compound & space group & system & functional & V/N [A^3/atom] & experiment \\
\hline
Y4Rh3Bi8 & P-4m2 & - & r²SCAN+rVV10 & 25.8 & - \\
VRuCoNi & Pmmm & - & PET-OMat-S (machine-learned potential) & 11.9 & - \\
Sc4As3S & Cmmm & +2% isotropic strain within the (001) plane & DFT-r2SCAN & 20.4 & - \\
ZrVGe & I4/mmm & - & DFT-r2SCAN & 17.1 & - \\
pyrite-type MgTe2 & - & - & r²SCAN+rVV10 & 29.2 & volume = 28.89 Å³/atom (diffraction) \\
CsK2UF6 & R3 & - & r²SCAN+U & 22.4 & - \\
Na3La2ScTe6 & C2/m & - & r²SCAN+rVV10 & 32.3 & - \\
Be2CuGaTe4 & I-42m & - & DFT (LDA) & 23.6 & - \\
FeCoB2 & P1 & - & DFT-PBEsol & 7.6 & - \\
Y6O5F8 & P21212 & - & DFT-r2SCAN & 13.1 & - \\
CuHg2AlSe4 & I-42m & - & PET-OMat-S (machine-learned potential) & 26.2 & - \\
PtCo3 & Pm-3m & - & DFT-r2SCAN & 12.2 & - \\